Calculated properties

crystal & space group & theory & formation energy from the elements [eV atom⁻¹] & measured \\
\hline
rhombohedral Bi2Te3 & R-3m & r2SCAN+rVV10 & -0.27 & formation enthalpy = -78.24 kJ/mol, or -0.1622 eV/atom (298 K) \\
VMn$_{4}$O$_{5}$ & P2$_{1}$/m, monoclinic & r2SCAN+U & -2.00 & - \\
CdBiNa$_{3}$O$_{5}$ & P$\bar{1}$, triclinic & DFT (r2SCAN) & -1.47 & - \\
GaCd$_{5}$Pd$_{2}$ & I4/mcm, tetragonal & DFT (r2SCAN) & -0.19 & - \\
AuLi$_{3}$Na$_{2}$S$_{3}$ & Aem2, orthorhombic & DFT (r2SCAN) & -1.18 & - \\
Pt3Ga & I-4 & DFT (r2SCAN) & -0.33 & Pt3Ga (Pm-3m): formation enthalpy = -165 kJ/mol (powder, direct synthesis calorimetry at 1373 K) \\
AlBaSi & P6$_{3}$/mmc, hexagonal & DFT (r2SCAN) & -0.47 & - \\
Fe$_{2}$Sr$_{2}$OS$_{2}$F$_{2}$ & I4/mmm, tetragonal & DFT (r2SCAN) & -2.38 & - \\
Zn$_{4}$Cu$_{2}$AuPt & Pmmm, orthorhombic & PET-OMat-S (machine-learned potential) & -0.24 & - \\
Mo$_{2}$ScB$_{4}$ & Immm, orthorhombic & DFT (PBEsol) & -0.74 & - \\
W$_{2}$BaKO$_{3}$N$_{3}$ & Cmc2$_{1}$, orthorhombic & DFT (r2SCAN) & -1.65 & - \\
PbCa$_{3}$Se$_{4}$ & I4/mmm, tetragonal & r2SCAN+rVV10 & -1.91 & - \\
Na4Al3Si3O12Cl & P-43n & r2SCAN+rVV10 & -2.94 & formation enthalpy = -13458 kJ/mol for Na8Al6Si6O24Cl2 (sodalite, 298.15 K) \\
CaHfN$_{6}$H$_{12}$ & P$\bar{1}$, triclinic & r2SCAN+rVV10 & -0.63 & - \\
GaIr$_{2}$Si & Fm$\bar{3}$m, cubic & DFT (r2SCAN) & -0.32 & - \\
Nb$_{2}$MgN$_{4}$ & Pm, monoclinic & DFT (r2SCAN) & -1.03 & - \\
YLiCs$_{2}$P$_{2}$ & P$\bar{4}$m2, tetragonal & DFT (r2SCAN) & -0.95 & - \\
TiTaC2 & R-3m & PET-MAD-S 1.6 (machine-learned potential) & -0.94 & - \\
Mn$_{2}$LaSi$_{2}$ & I4/mmm, tetragonal & DFT (PBE) & -0.53 & - \\
Be$_{2}$LaC$_{2}$ & P4/mbm, tetragonal & DFT (r2SCAN) & -0.07 & - \\
Al$_{2}$SrAs$_{2}$ & R$\bar{3}$m, rhombohedral & r2SCAN+rVV10 & -0.82 & - \\
1T-MnO2 & P-3m1 & DFT (r2SCAN) & -1.94 & MnO2 (pyrolusite, P42/mnm): formation enthalpy = -124.2 kcal/mol (298 K) \\
B1 ZrN & - & DFT (LDA) & -2.41 & formation enthalpy = -365.5 kJ/mol (298 K) \\
LaSr$_{2}$Te$_{3}$ & I4/mmm, tetragonal & DFT (r2SCAN) & -1.94 & - \\